SrCaMg2Ag4 in R-3m
functional: r²SCAN
field gradient Vzz (Sr): -4.01 ×10²¹ V/m²
field gradient's asymmetry (Sr): 0.00
quadrupole coupling size (Sr): 29.6 MHz
highest NQR line (Sr): 4.93 MHz
field gradient Vzz (Ca): -1.59 ×10²¹ V/m²
field gradient's asymmetry (Ca): 0.00

orthorhombic BiClO3Se in #62
functional: r2SCAN + SOC
valence spin splitting: 0.00 meV
valence spin splitting coefficient α: 0.00 eV Å
conduction spin splitting: 0.00 meV
conduction spin splitting coefficient α: 0.00 eV Å

rock-salt AgBr
functional: r²SCAN
volume: 24.2 Å³/atom
lab value: volume = 24.07 Å³/atom (diffraction)

Cs3As in P63cm
functional: SCAN
calculated band gap: 0.28 eV

trigonal O2PZr2 in #164, (01-13) facet
functional: r²SCAN
work function: 3.12 eV

monoclinic Al2Pd8Sb in #12
functional: r²SCAN
reflectance (450 nm): 50 %
reflectance (550 nm): 56 %
reflectance (633 nm): 59 %
reflectance (650 nm): 59 %

hexagonal Bi2Cs5K in #187
functional: BEEF-vdW
volume: 61.4 Å³/atom

tetragonal BCTh in #91
functional: r²SCAN
elongation of the equilibrium shape: 1.37
flatness of the equilibrium shape: 1
share of the equilibrium shape on its main form of face: 45 %
mean surface energy of the equilibrium shape: 1.35 J/m²
formation energy of a 5 nm particle: -0.399 eV per atom
sphericity of the equilibrium shape: 0.85